DFT results

Calculations on Na2AlGaS4 in I-42m (on the lattice of Na2AlGaSe4) with r2SCAN (remark: without LO-TO splitting) yield a top zone-centre optical mode of 427 cm-1.
Calculations on CdZn5S4Te2 in Cm with r2SCAN (remark: without LO-TO splitting) yield a top zone-centre optical mode of 314 cm-1.
With r2SCAN, we obtain for ordered Mg0.25Hg0.25Zn0.5S in R3m (-1.2% biaxial strain parallel to (0001)) (remark: without LO-TO splitting) a top zone-centre optical mode of 390 cm-1.
Calculations on TiNb2Mo3 in Cmm2 (+3.6% biaxial strain parallel to (100)) with PBEsol (remark: without LO-TO splitting) yield a top zone-centre optical mode of 227 cm-1.
With r2SCAN, we obtain for disodium dichromate in P-1 (remark: without LO-TO splitting) a top zone-centre optical mode of 1024 cm-1.
Calculations on ordered Ga0.8Al0.2P0.2As0.8 in R3m with PBEsol (remark: without LO-TO splitting) yield a top zone-centre optical mode of 429 cm-1.
Calculations on yttrium orthochromite in Pnma with r²SCAN+U (remark: without LO-TO splitting) yield a top zone-centre optical mode of 704 cm-1.
With r2SCAN, we obtain for zinc molybdenum oxide in P21/c (remark: without LO-TO splitting) a top zone-centre optical mode of 1008 cm-1. When ZnMoO4 (P2/c) is measured, the highest zone-centre phonon is 878 cm⁻¹ (powder, FT-Raman).
Calculations on Cr5S4 in I4/m with PBEsol (remark: not the ground state; without LO-TO splitting) yield a top zone-centre optical mode of 453 cm-1.
With SevenNet-l3i5 (machine-learned potential), we obtain for Au7Ni2 in P-31m (remark: without LO-TO splitting) a top zone-centre optical mode of 133 cm-1.
Calculations on Zr3PtNiZnAl3 in P-6 with MACE-MPA-0 (machine-learned potential) (remark: without LO-TO splitting) yield a top zone-centre optical mode of 325 cm-1.
Calculations on Mg2SeTe in R-3m (+0.5% uniaxial strain along [1-100]) with PET-OMat-S (machine-learned potential) (remark: without LO-TO splitting) yield a top zone-centre optical mode of 294 cm-1.
With r²SCAN+rVV10, we obtain for Tl2PtBr2Cl4 in I4/mmm (remark: without LO-TO splitting) a top zone-centre optical mode of 339 cm-1.
Calculations on PdSe2F in C2221 (+1% strain applied along the [100] axis) with r2SCAN (remark: without LO-TO splitting) yield a top zone-centre optical mode of 316 cm-1.
With PBEsol+U, we obtain for Ag3P2O7 in Imma (remark: without LO-TO splitting) a top zone-centre optical mode of 1110 cm-1.
With PET-OMat-S+D3(BJ) (machine-learned potential), we obtain for ordered Cd0.75Hg0.25S0.25Te0.75 in P3m1 (remark: without LO-TO splitting) a top zone-centre optical mode of 262 cm-1.
With PET-OMat-S (machine-learned potential), we obtain for Y2Rh3Si in R-3m (remark: without LO-TO splitting) a top zone-centre optical mode of 321 cm-1.
With PBEsol, we obtain for CuInAl3GaO8 in R3m ((0001) biaxial strain, ε∥ = -1.5%, ε⊥ = 0) (remark: without LO-TO splitting) a top zone-centre optical mode of 783 cm-1.
With r2SCAN, we obtain for SiP2O7 in P21/c (remark: without LO-TO splitting) a top zone-centre optical mode of 1294 cm-1. In the lab, SiP2O7 (cubic, Pa-3) shows a highest zone-centre phonon of 1234 cm⁻¹ (polycrystal, Ag mode, Raman spectroscopy).
With PBEsol, we obtain for MgNbZn2 in Fm-3m (remark: without LO-TO splitting) a top zone-centre optical mode of 268 cm-1.
With r²SCAN+U, we obtain for BaDy2MnO5 in Pnma (remark: without LO-TO splitting) a top zone-centre optical mode of 606 cm-1.
With PBEsol, we obtain for V2CuC in R-3m (remark: without LO-TO splitting) a top zone-centre optical mode of 742 cm-1.
Calculations on VMoC2 in R3m with HSE12s (remark: without LO-TO splitting) yield a top zone-centre optical mode of 780 cm-1.
Calculations on HfZr2Ru3 in P4/mmm (-1.5% strain applied along the [001] axis) with r2SCAN (remark: without LO-TO splitting) yield a top zone-centre optical mode of 273 cm-1.